First-principles data

HSE06 predicts that InTaO₄ (Cmmm) (+4.5% biaxial (001) strain at constant perpendicular cell length) has a theoretical minimum vertical band gap of 3.762 eV, an E(ε) − E(0) of 55.89 meV per atom and a mean biaxial stress (tension positive) of 14.75 GPa.

HISS gives ZnHg₄SSeTe₃ (Cm) a theoretical minimum vertical band gap of 0.329 eV and a hole effective mass (harmonic mean over directions) of 0.337 mₑ.

N12-SX gives a CsAlH₂(100) slab (Cmcm) (5.9 Å thick film) a theoretical minimum vertical band gap of 0.853 eV.

PBE0 predicts that 2H-YCuO₂ (P6₃/mmc) (at a pressure of 5 GPa) has a theoretical minimum vertical band gap of 4.952 eV.

HSE06 gives TaAsO₅ (P4/nmm) (uniaxial ε_[110] = -3.6%, ε⊥ = 0) a theoretical minimum vertical band gap of 6.223 eV, an E(ε) − E(0) of 12.84 meV per atom and an applied uniaxial stress (σ > 0 for tension) of -9.027 GPa.

HSE06 gives Sc₂C₃N₆ (C2/m) a theoretical minimum vertical band gap of 3.332 eV.

DD-r2SCANH predicts that TaPtAl (F-43m) (on the lattice of TaPtGa) has a theoretical minimum vertical band gap of 1.012 eV.

DD-r2SCANH gives MgCu₂SiSeTe₃ (Cm) a theoretical minimum vertical band gap of 1.761 eV.

GW (G₀W₀@r2SCAN) predicts that Ga₂SeS (P2/m) has a theoretical minimum vertical band gap of 2.732 eV.

PBEsol gives AgAlSiTe4 (I-4) a theoretical minimum vertical band gap of 1.522 eV.

LDA predicts that KYIn2Br6 (R3) has a theoretical minimum vertical band gap of 3.358 eV.

As measured, NaSnAs (P63mc) has a smallest direct gap of 0.76 eV (powder, diffuse reflectance). LDA predicts that NaSnAs (R3m) has a theoretical minimum vertical band gap of 0.672 eV.